Cu3Au-type InPt3 (+2.4% uniaxial strain along [001]) was studied in hybrid DFT (HSE06), where its volume equals 16 Å³ per atom. When unstrained InPt3 (Pm-3m) is measured, the volume is 15.86 Å³/atom (diffraction).